Simulation summary

1. Ge1 Ni1 Pd1 in P4/nmm: LDA mean density of states in a window of roughly ±0.2 eV centred on EF 0.148 states/eV per atom
2. Mn3 Sn1 in Fm-3m, ε_[001] = -1.5%, uniaxial: BLYP (remark: not the ground state) mean density of states in a window of roughly ±0.2 eV centred on EF 1.324 states/eV per atom, Fermi-surface average of vF 1.467 10⁵ m/s, spin polarization ratio near the Fermi energy 18.34 %, maximum site-projected spin moment 2.485 μ_B [experiment: unstrained Mn3 Sn1 (hexagonal, AB-stacked breathing kagome, P63/mmc): ordered moment = 3 μB (for Mn, neutron diffraction)]
3. Au5 Ta1(010) slab in Amm2, 5.6 Å thick: r2SCAN (remark: doubtful: the cells may differ in a second way, such as a distortion that only some of them made, so their differences needn't come from the stated change) mean density of states in a window of roughly ±0.2 eV centred on EF 0.485 states/eV per atom
4. Ge1 Sc5 Te4 in I4/m, under +4.5% shear between [100] and [001]: OFR2 mean density of states in a window of roughly ±0.2 eV centred on EF 0.642 states/eV per atom
5. Co5Cu in P2/m, -1.5% biaxial strain in the (010) plane: TPSS mean density of states in a window of roughly ±0.2 eV centred on EF 0.964 states/eV per atom, spin polarization ratio near the Fermi energy -68.14 %, maximum site-projected spin moment 1.620 μ_B
6. Ba1 Ga1 Si1 Zn2 in I4mm: TM (remark: doubtful: the cell isn't fully relaxed) mean density of states in a window of roughly ±0.2 eV centred on EF 0.320 states/eV per atom
7. Co2 Ga2 La1 in I4/mmm: PBEsol mean density of states in a window of roughly ±0.2 eV centred on EF 0.559 states/eV per atom, Voigt–Reuss–Hill shear modulus 42.25 GPa, E_Hill 112.0 GPa, stiffness matrix element C11 162.8 GPa, stiffness matrix element C12 102.2 GPa, stiffness matrix element C13 76.63 GPa
8. O1 Ti2 Zr1 in Cmmm: PBEsol mean density of states in a window of roughly ±0.2 eV centred on EF 0.635 states/eV per atom, Fermi-surface average of vF 2.924 10⁵ m/s, Drude ħω_p (rms average over x, y and z) 3.678 eV, ρ × λ (directional average) 13.38 10⁻¹⁶ Ω m²
9. Ga1 Li1 S1 Se1 in R3m: rVV10 mean density of states in a window of roughly ±0.2 eV centred on EF 0.166 states/eV per atom
10. Cu1 Hf1 Sc1(100) slab in P4/nmm, 4.7 Å thick: WC mean density of states in a window of roughly ±0.2 eV centred on EF 1.506 states/eV per atom
11. PtPd2In in P4/mmm: LDA mean density of states in a window of roughly ±0.2 eV centred on EF 0.797 states/eV per atom, Fermi-surface average of vF 3.702 10⁵ m/s
12. ψ-Au3In2, (10-10) plane strained biaxially by +1.6%, remaining dimensions unchanged: PBEsol mean density of states in a window of roughly ±0.2 eV centred on EF 0.281 states/eV per atom, E_strained − E_unstrained 6.352 meV per atom, average in-plane stress (tensile positive) 2.927 GPa
13. La2 Pd3 Zn6(10-10) slab in P-62m, 6.6 Å thick: r2SCAN mean density of states in a window of roughly ±0.2 eV centred on EF 0.545 states/eV per atom
14. Ge1 Se2 in R-3m: vdW-DF-cx (remark: doubtful: it relaxed to a cell whose proportions differ from the given one's by over 8%) mean density of states in a window of roughly ±0.2 eV centred on EF 0.459 states/eV per atom, Fermi-surface average of vF 4.741 10⁵ m/s
15. Si2 Ti2 V1 in P4/mbm, ε_[110] = +0.5%, uniaxial: MS2 mean density of states in a window of roughly ±0.2 eV centred on EF 0.519 states/eV per atom
16. Cu1 Rh1 Ti4 in Cmmm: WC mean density of states in a window of roughly ±0.2 eV centred on EF 0.548 states/eV per atom
17. Mn3 Ta1 V2 in P4/mmm: SG4 mean density of states in a window of roughly ±0.2 eV centred on EF 0.375 states/eV per atom
18. NiAs-type NbS: optB88-vdW mean density of states in a window of roughly ±0.2 eV centred on EF 0.707 states/eV per atom, Fermi-surface average of vF 4.981 10⁵ m/s
19. Au1 Ba4 Pd1(001) slab in C2/c, 12.7 Å thick: HISS mean density of states in a window of roughly ±0.2 eV centred on EF 0.763 states/eV per atom
20. Cu1 Ir1 Nb2 Ti2 in P4/mmm: PBEsol mean density of states in a window of roughly ±0.2 eV centred on EF 0.927 states/eV per atom
21. C2 Ta1 V2 in R-3m: optPBE-vdW mean density of states in a window of roughly ±0.2 eV centred on EF 0.544 states/eV per atom
22. AmOCl in P4/nmm, (101) surface, 10.2 Å film: r2SCAN (remark: doubtful) mean density of states in a window of roughly ±0.2 eV centred on EF 0.285 states/eV per atom, spin polarization ratio near the Fermi energy 100 %
23. Al1 Co1 Ti1(10-10) slab in P-62m, 13.9 Å thick: r2SCAN (remark: doubtful: the cells may differ in a second way, such as a distortion that only some of them made, so their differences needn't come from the stated change) mean density of states in a window of roughly ±0.2 eV centred on EF 0.381 states/eV per atom, spin polarization ratio near the Fermi energy 42.82 %, maximum site-projected spin moment 1.505 μ_B
24. Al5 Co2 Pt2 Rh1 in P4/mmm: HISS mean density of states in a window of roughly ±0.2 eV centred on EF 0.176 states/eV per atom, spin polarization ratio near the Fermi energy 6.75 %, maximum site-projected spin moment 1.548 μ_B
25. Ca1 La1 Pd1 in I4mm: rMS-RPBEl mean density of states in a window of roughly ±0.2 eV centred on EF 1.028 states/eV per atom, Fermi-surface average of vF 3.115 10⁵ m/s
26. Fe2 In1 Y2 in Cmmm: r²SCAN+rVV10 mean density of states in a window of roughly ±0.2 eV centred on EF 0.797 states/eV per atom
27. Co1 Cu1 Ni4(101) slab in P4/mmm, 7.2 Å thick: PBEsol mean density of states in a window of roughly ±0.2 eV centred on EF 1.368 states/eV per atom, spin polarization ratio near the Fermi energy -75.16 %, maximum site-projected spin moment 1.853 μ_B
28. Cr2GaC MAX phase: AM05 mean density of states in a window of roughly ±0.2 eV centred on EF 0.845 states/eV per atom
29. As3 In4 N1 in Pmm2: MS2 mean density of states in a window of roughly ±0.2 eV centred on EF 0.038 states/eV per atom
30. Ba1 Cu1 Ga1 Zn2 in Imm2: vdW-DF3-opt1 mean density of states in a window of roughly ±0.2 eV centred on EF 0.512 states/eV per atom
31. As1 Ge1 Zr3 in Cmcm: LDA mean density of states in a window of roughly ±0.2 eV centred on EF 0.752 states/eV per atom
32. Ca3ZnAl3Sn2 in P-62m: HSEsol mean density of states in a window of roughly ±0.2 eV centred on EF 0.291 states/eV per atom